DFT results

- Hf3Zr2Si4 (space group #14): r2SCAN net magnetic moment 0.0 μB/atom
- SrMnGa3 (space group #119): r2SCAN mean Bader basin volume (Sr) 19.0 Å³, mean Bader basin volume (Mn) 16.9 Å³, mean Bader basin volume (Ga) 22.5 Å³
- lutetium dititanate (Lu2Ti2O7) (space group #4): r2SCAN (remark: signs depend on the cell's orientation) piezoelectric stress coefficient (e34) -0.16 C/m², piezoelectric stress coefficient (e36) 0.21 C/m²
- C14H15ClN2O (space group #2): r²SCAN+SOC valence spin splitting 0.00 meV, valence spin splitting coefficient α 0.00 eV Å, conduction spin splitting 0.00 meV, conduction spin splitting coefficient α 0.00 eV Å
- MgAu4Al (space group #12): r2SCAN formation energy -0.4 eV/atom
- Ga5NP4 (space group #82): r2SCAN lowest optical phonon at the zone centre (negative if imaginary) 122.4 cm⁻¹, mean lattice thermal conductivity at 300 K 74.86 W/(m K), lattice thermal conductivity across the c axis at 300 K 74.22 W/(m K), lattice thermal conductivity along the c axis at 300 K 76.15 W/(m K), mean lattice thermal conductivity at 300 K with a single isotope of each element 79.32 W/(m K)
- Sc2Zr3Fe2 (space group C2/m): r2SCAN highest phonon frequency 228 cm-1, mean phonon frequency 156 cm-1, Debye temperature of the mean phonon frequency 299 K, widest phonon gap 0 cm-1, zero point energy 28.9 meV/atom, isochoric specific heat at 298 K 0.349 J/(g K)
- Sc2TiO (space group P63/mmc), +2% biaxial strain in the (0001) plane: PBEsol+DMFT largest lasting moment of a d shell in the paramagnet 0.225 μB, largest instantaneous moment of a d shell 1.690 μB, mass enhancement of the quasiparticles 1.122
- NbIO6 (space group #148), ion: H, by: interstitial, directions: 1: a learned potential (on structures that it relaxed and DFT didn't) migration barrier for interstitial H along the easiest path, by a learned potential 0.12 eV
- NaCu2U2S6 (space group #2): r2SCAN site moments (Cu) -0.06 μB, site moments (U) 1.60 μB
- BaMnGaF7 (space group C2/c): r²SCAN+U shifted to the HSE06 gap onset of direct absorption at 1 per μm 6.43 eV, calculated onset above band gap 1.17 eV, onset of direct absorption at 10 per μm 8.69 eV, direct absorption at 589 nm 0.00 per μm, efficiency of an ideal solar cell 0.5 μm thick by direct absorption 0.0 %
- BiFe2GaO6 (space group #15): HSE06 calculated least direct gap 3.52 eV, calculated band gap with spin-orbit coupling 3.13 eV
- NiSi3P4 (space group I-42m), (110) surface, ending in Si2P2 over NiSiP2, from the bulk band edges: r2SCAN surface ionization energy 4.9 eV
- rock-salt CsH (space group Fm-3m): optB86b-vdW formation energy -0.3 eV/atom; vs measured: formation enthalpy -54.2 kJ/mol (at 298 K, from a table of recommended values)
- Mg2SiO4 (space group Fd-3m), at 600 K: r2SCAN cubic forces at classical thermal displacements percent of harmonic 19, four phonon percent of heat carrying phonons scattering 8, tunnelling percent of conductivity 7
- chromium antimony triselenide (CrSbSe3) (space group #62): r²SCAN+rVV10 electrons per atom (filled shells, Cr 3d) 4.7, band centre from the valence band top (filled shells, Cr 3d) -2.09 eV, electrons per atom (filled shells, Sb 5s) 1.9, band centre from the valence band top (filled shells, Sb 5s) -8.75 eV, electrons per atom (filled shells, Sb 5p) 2.5, electrons per atom (filled shells, Se 4p) 4.5
- CaMnSn (space group #129), T/K = 300: r2SCAN frequency below which heat is carried (50%) 51 cm-1, frequency below which heat is carried (90%) 144 cm-1
- IrPSe (space group #14): r²SCAN shifted to the HSE06 gap refractive index at 589 nm (at 33° from c) 4.09, refractive index at 589 nm (along b) 4.12, refractive index at 589 nm (at 20° from a) 4.38
- YIrGe2 (space group #71), (103)-oriented surface, terminated by YGe2 over 2 Ge: r2SCAN work function 4.0 eV
- CaYNi2 (space group #123), lattice fixed to that of CaYPt2: r2SCAN (remark: without LO-TO splitting) highest zone-center phonon frequency 194 cm-1
- AuInBi (space group #12): r²SCAN+rVV10 reflectance (450 nm) 68 %, reflectance (550 nm) 74 %, reflectance (633 nm) 76 %, reflectance (650 nm) 76 %
- rhombohedral PdCoO2(01-15)/hexagonal CdSe(10-10) interface: r²SCAN+rVV10 shortest distance across 2.26 Å, interface dipole -0.358 eV
- monoclinic dibarium magnesium disilicate: the Bethe-Salpeter equation for an X-ray absorption spectrum (on r²SCAN's bands) cross-section at the first peak of the O K edge by the Bethe-Salpeter equation 1.66 Mb
- Th(SO4)(OH)2 (space group Pnma): r²SCAN shifted to the HSE06 gap refractive index at long wavelengths 1.65, electronic permittivity 2.72, refractive index at 589 nm 1.66, birefringence at long wavelengths 0.019, birefringence at 589 nm 0.019, Abbe number 67
- α-lithium gallium oxide, neutral vacant oxygen site, O-rich regime: HSE06 formation energy 5.4 eV
- B19 VPt (space group #51), T/K = 600: r2SCAN median free path (heat carriers) 18 nm, median speed (heat carriers) 2.5 km/s, median lifetime (heat carriers) 7.4 ps
- U2N2Se (space group P-3m1), (10-10) surface, ending in half a plane of Se over UN: r2SCAN work function 3.4 eV
- BaRhBi (space group C2/m): r²SCAN+rVV10 states at Fermi level with spin-orbit coupling 0.39 per eV per atom
- Y2MgMnO6 (space group #14), T/K = 300: r²SCAN+U frequency below which heat is carried (50%) 71 cm-1, frequency below which heat is carried (90%) 193 cm-1
- Mg2SnSiAs4 (space group I-4), V on Sn's site, in the growth that favours it most: r²SCAN+rVV10 with HSE06 band edges formation energy with Fermi level in mid gap 1.45 eV
- Sn2Nb2O7 (space group C2/m), electrons: r²SCAN+SOC Seebeck coefficient at 600 K (doping 1e+18 per cm³) -744 μV/K, Seebeck coefficient at 600 K (doping 1e+19 per cm³) -546 μV/K, Seebeck coefficient at 600 K (doping 1e+20 per cm³) -351 μV/K, Seebeck coefficient at 600 K (doping 1e+21 per cm³) -174 μV/K
- Ta2TiSi3C6 (space group #156): HSE06 formation energy -0.1 eV/atom